Simulation summary

Calculations on Re substituting for Mo in CaMoO4 [C2/c] (1 in 4) with PBEsol+U yield a calculated widest gap near the Fermi level of 3.062 eV and a calculated gap between filled and empty levels of 0.406 eV. Experiment gives undoped CaMoO4 (I41/a) a band gap of 4.76 eV (single crystal, optical absorption edge).

With DFT (r2SCAN), we obtain for Ag$_2$Ga$_2$GeO$_6$ [C2/m, monoclinic] a nearest neighbours (Ge–O) of 1.87 Å, a nearest neighbours (Ga–O) of 1.96 Å and a nearest neighbours (Ag–O) of 2.11 Å.

Calculations on SrPu$_4$S$_8$ [C2/m, monoclinic] with r2SCAN+rVV10 yield a formation energy of -1.95 eV per atom.

Calculations on Li substituting for Hg in stannite Cu$_2$HgSiTe$_4$ [I$\bar{4}$2m, tetragonal] (at the chemical potential limit most favorable to the defect) with r2SCAN+rVV10 with HSE06 band edges yield a formation energy with Fermi level at valence band top (charge 0) of 0.48 eV and a formation energy with Fermi level at valence band top (charge -1) of 0.51 eV.

Calculations on Si$_{16.6}$P$_{8.6}$B$_8$O$_{66.8}$ glass with r2SCAN+rVV10 (remark: a learned potential made the glass; the cells have voids; this method failed its lab check; its conductivities tend to be low) yield a Allen-Feldman thermal conductivity (100 K) of 0.379 W/(m K), a Allen-Feldman thermal conductivity (150 K) of 0.522 W/(m K), a Allen-Feldman thermal conductivity (200 K) of 0.625 W/(m K), a Allen-Feldman thermal conductivity (250 K) of 0.702 W/(m K), a Allen-Feldman thermal conductivity (400 K) of 0.844 W/(m K) and a Allen-Feldman thermal conductivity (500 K) of 0.899 W/(m K).

With r2SCAN+D3(BJ), we obtain for As substituting for S (site 4 of 5) in Cd4Hg3S5Se2 [Cm] (1 in 15) a calculated gap between filled and empty levels of 0.000 eV.

With r2SCAN+rVV10, we obtain for C$_{11}$H$_{15}$NO$_4$ [P2$_1$, monoclinic] an energy above hull of 163 meV/atom, a cohesive energy of 4.73 eV/atom and a density of 1.41 g/cm³.

Calculations on Ni$_8$RhIr$_2$ [C2/m, monoclinic] with DFT (r2SCAN) yield an electrons per atom (filled shells, Ni 3d) of 8.7, a band centre from the Fermi level (filled shells, Ni 3d) of -2.31 eV, an electrons per atom (filled shells, Rh 4d) of 8.4, a band centre from the Fermi level (filled shells, Rh 4d) of -3.08 eV, an electrons per atom (filled shells, Ir 5d) of 8.0 and a band centre from the Fermi level (filled shells, Ir 5d) of -3.64 eV.

Calculations on Na$_3$VO$_4$ [I$\bar{4}$2m, tetragonal] with DFT (r2SCAN) (remark: without LO-TO splitting) yield a highest zone-center phonon of 837 cm⁻¹.

With r2SCAN+U, scaled to measurement, we obtain for CaMgAuI$_5$ [C2/m, monoclinic] (ion: Mn2+) an energy of Mn²⁺'s emission from r2SCAN+U of 1.82 eV.

With DFT (r2SCAN), we obtain for La$_2$MgPdO$_6$ [P2$_1$/c, monoclinic] a shear modulus of 76.0 GPa, a Young's modulus of 195 GPa, a Poisson ratio of 0.29, a density of 6.79 g/cm³, a hydrostatic bulk modulus of 151 GPa and a universal anisotropy index of 0.23.

With hybrid DFT (HSE06), we obtain for the Mn–Ga complex (Mn$_{\mathrm{Ga}}$–Ga$_{\mathrm{i}}$) in GaN (remark: Mn_Ga–Ga_i(+1) has rearranged away from the named sites; Mn_Ga–Ga_i(0) has rearranged away from the named sites; at or just beyond a band edge in HSE06) a transition level above valence band (+1/0) of 3.27 eV and a transition level below conduction band (+1/0) of -0.07 eV.

With RPA@r2SCAN, we obtain for MgHfZrAg [P4mm, tetragonal] a formation energy of -0.10 eV per atom.

Calculations on Cs$_2$GdYTe$_4$ [P$\bar{3}$m1, trigonal] with r2SCAN+rVV10 yield a mean Bader charge (Cs) of 0.75 e, a mean Bader charge (Gd) of 1.78 e, a mean Bader charge (Y) of 1.89 e and a mean Bader charge (Te) of -1.29 e.

With HSE12s, we obtain for anti-ThCr2Si2-type La$_2$BiO$_2$ (shear strain of +3.38% between the [001] and [100] directions) a density of states within about 0.2 eV of the Fermi level of 0.129 states/eV per atom, an energy relative to the unstrained cell of 1.907 meV/atom and a shear stress of 0.769 GPa.

Calculations on Hf$_{28.2}$La$_{6.2}$O$_{65.6}$ glass with r2SCAN+rVV10 (remark: a learned potential made the glass) yield a Cahill-Pohl minimum thermal conductivity at 300 K of 0.86 W/(m K), a Cahill-Pohl minimum thermal conductivity at high temperature of 0.95 W/(m K), a longitudinal speed of sound of 4.67 km/s and a transverse speed of sound of 2.40 km/s.

With r2SCAN with HSE06 band edges, we obtain for Y vacancy in YPS4 [I41/acd] (site 8a at 0 0.25 0.38) (remark: further charges may be stable) a zero phonon line (electron capture at charge -2) of 1.66 eV, a relaxation energy (electron capture at charge -2) of 0.44 eV, a mean phonon energy (electron capture at charge -2) of 38 meV, a lower bound on the Huang Rhys factor (electron capture at charge -2) of 11.6, a classical barrier to nonradiative capture (electron capture at charge -2) of 0.84 eV and an emission peak if radiative (electron capture at charge -2) of 1.22 eV.

With r2SCAN+rVV10, we obtain for tetragonal CsN$_3$(110) grown on cubic SiC$_2$N$_4$(111) a shortest distance across of 1.74 Å.

Calculations on TiMnCo [Imma, orthorhombic] with DFT (r2SCAN) yield a shear modulus of 89.9 GPa, a Young's modulus of 219 GPa, a Poisson ratio of 0.22, a density of 6.62 g/cm³, a hydrostatic bulk modulus of 127 GPa and a universal anisotropy index of 0.22.

With DFT (r2SCAN), we obtain for LiCd$_3$ [P6$_3$/mmc, hexagonal] a volume of 19.6 Å³ per atom.

Calculations on B2 RuAl [Pm$\bar{3}$m, cubic] with DFT (r2SCAN) yield an elastic constant C44 of 136.5 GPa, a Poisson's ratio (Hill average) of 0.275, a longitudinal speed of sound in a polycrystal of 6.899 km/s, a transverse speed of sound in a polycrystal of 3.844 km/s and an elastic Debye temperature of 538.3 K. Experiment gives RuAl (Pm-3m) a Poisson's ratio of 0.28 (polycrystal, experimental column of Table 8).

Calculations on La3Pd3Ge [Imm2] with DFT (r2SCAN) yield a phonon-limited resistivity at 300 K of 73.0 μΩ cm.

Calculations on Ru$_3$Co$_3$Ni [I4mm, tetragonal] (-4.5% biaxial strain parallel to (001)) with HSEsol yield a calculated band gap of 0.00 eV.

With DFT (r2SCAN), we obtain for Na3Sc3SnO8 [R-3m] an electron mass (in the ab plane) of 0.44 m_e and an electron mass (along c) of 1.1 m_e.

With DFT (r2SCAN), we obtain for Mg$_4$Pt$_5$Ga [P4/mmm, tetragonal] a states at Fermi level with spin-orbit coupling of 0.27 per eV per atom.

Calculations on V$_2$OF$_2$ [P$\bar{3}$m1, trigonal] with hybrid DFT (HSE06) yield a calculated band gap of 3.97 eV.

With r2SCAN+U, we obtain for CaCu$_3$Fe$_2$Sb$_2$O$_{12}$ [Pn$\bar{3}$, cubic] a magnetic moment of 0.35 μB per atom.

Calculations on Bi$_2$O$_2$Te [I4/mmm, tetragonal] (ε$_{biax}$ = +1.6% in the (001) plane, all other strains zero) with DFT-PBEsol (remark: without LO-TO splitting) yield a highest zone-center phonon of 371 cm⁻¹.

With mTASK, we obtain for the (100) AgCl surface [P4$_2$/mnm, tetragonal] (film thickness 10.6 Å) a surface electron affinity of 3.24 eV. Measurements on AgCl (Fm-3m) find a surface electron affinity of 3 eV.

With DFT (r2SCAN), we obtain for La2Pt3Zn4Ga [P-4m2] a permittivity at 633 nm (ε1) of -7.1 and a permittivity at 633 nm (ε2) of 15.

Calculations on Ba$_2$Sr$_3$Zn$_7$ [P$\bar{6}$2m, hexagonal] with DFT (r2SCAN) yield a field gradient Vzz (Ba) of 5.49 ×10²¹ V/m², a field gradient's asymmetry (Ba) of 0.00, a quadrupole coupling size (Ba) of 31.3 MHz, a highest NQR line (Ba) of 15.7 MHz, a field gradient Vzz (Sr) of -4.03 ×10²¹ V/m² and a field gradient's asymmetry (Sr) of 0.63.

With G₀W₀@r2SCAN, we obtain for BaNb$_3$O$_6$ [P$\bar{6}$2m, hexagonal] a narrowing of the bands at the Fermi level by G0W0 from r2SCAN of -3 %, an occupied bandwidth by G0W0 from r2SCAN of 0.73 eV and a quasiparticle weight Z at the Fermi level by G0W0 from r2SCAN of 0.59.